Simulation summary

When B8S16 [P21/c, monoclinic] is calculated with r2SCAN+rVV10, the volume is 20.8 Å³/atom. Experimentally, B8S16 (P21/c) has a volume of 21.33 Å³/atom (diffraction). When S in place of As at the interface of In0.25Ga0.75As on GaAs(001) (1.56×10¹⁴ per cm²) is calculated with HSE06 hybrid DFT, the energy relative to the main interface site (in place of As, in the interior of GaAs) is 0.13 eV, the energy relative to the main interface site (in place of As, in the second atomic layer of GaAs) is 0.11 eV, the energy relative to the main interface site (in place of As, in the first atomic layer of In0.25Ga0.75As) is 0.00 eV and the energy relative to the main interface site (in place of As, in the interior of In0.25Ga0.75As) is -0.04 eV. When HfMo2O8 [P-31c] is calculated with r2SCAN+rVV10, the electrons per atom (filled shells, Hf 5d) is 1.6, the band centre from the valence band top (filled shells, Hf 5d) is -3.14 eV, the electrons per atom (filled shells, Mo 4d) is 3.4, the band centre from the valence band top (filled shells, Mo 4d) is -3.62 eV, the electrons per atom (filled shells, O 2p) is 4.7 and the band centre from the valence band top (filled shells, O 2p) is -1.93 eV. We ran DFT (PBEsol) on Zn3Rh2PtZr3 [P-62m, hexagonal] and found that its lowest optical phonon at the zone centre (negative if imaginary) is 92.39 cm⁻¹, its resistivity from phonons at 300 K (in the basal plane) is 110.5 μΩ cm, its resistivity from phonons at 300 K (along c) is 46.69 μΩ cm, its electron-phonon coupling constant λ is 0.791 and its electrons' mean free path at 300 K is 2.379 nm. We ran HSE06 hybrid DFT on Li8MnO6 [R-3] and found that its computed least direct gap is 4.07 eV. We ran r2SCAN meta-GGA on V2Ru3In [P4/mmm] and found that its bulk modulus is 210 GPa. When ZnCa2AsSb [Cmc21, orthorhombic] is calculated with DFT (PBEsol), the lowest optical phonon at the zone centre (negative if imaginary) is 58.47 cm⁻¹. When Nb6W5Fe [Immm] is calculated with r2SCAN meta-GGA, the states at the Fermi level per eV per atom of its element (Nb 4d) is 0.38, the states at the Fermi level per eV per atom of its element (W 5d) is 0.47 and the states at the Fermi level per eV per atom of its element (Fe 3d) is 0.71. When the ZrS(001)/SrCN2(01-12) interface is calculated with r2SCAN+rVV10, the shortest distance across is 2.29 Å and the interface dipole is 1.12 eV. We ran r2SCAN meta-GGA on Ca2YInO [P4/mmm] and found that its mean Bader basin volume (Ca) is 14.3 Å³, its mean Bader basin volume (Y) is 18.8 Å³, its mean Bader basin volume (In) is 49.0 Å³ and its mean Bader basin volume (O) is 15.1 Å³. When Ag2Sb2O7 [C2/m] is calculated with DFT (PBEsol), the lowest optical phonon at the zone centre (negative if imaginary) is 65.88 cm⁻¹. We ran r2SCAN meta-GGA on Ca2IrPt3Sn4 [P-4m2] and found that its formation energy is -0.72 eV/atom. We ran ωB97X on Au4CdHgBr8 [Amm2] and found that its onset of strong absorption (10 per μm) is 8.075 eV, its reflectance at 589 nm is 7.633 %, its refractive index at 589 nm is 1.764, its extinction coefficient at 589 nm is 0.000, its refractive index at 193 nm is 1.981 and its extinction coefficient at 193 nm is 0.000. We ran r2SCAN meta-GGA on Au7GaAl2 [C2/c] and found that its plasma frequency is 4.65 eV, its rms Fermi velocity is 7.49 ×10⁵ m/s, its resistivity times mean free path is 18.3 ×10⁻¹⁶ Ω m², its lowest plasma frequency is 4.51 eV, its highest plasma frequency is 4.80 eV and its resistivity times mean free path along best axis is 17.6 ×10⁻¹⁶ Ω m². We ran HSE06+D3(BJ) on C20H16Cl4Cu4P4 [P-1, triclinic] and found that its bulk modulus is 12 GPa. We ran r2SCAN meta-GGA on Al2PtRu [P4/mmm, tetragonal] and found that its states at the Fermi level is 0.14 per eV per atom.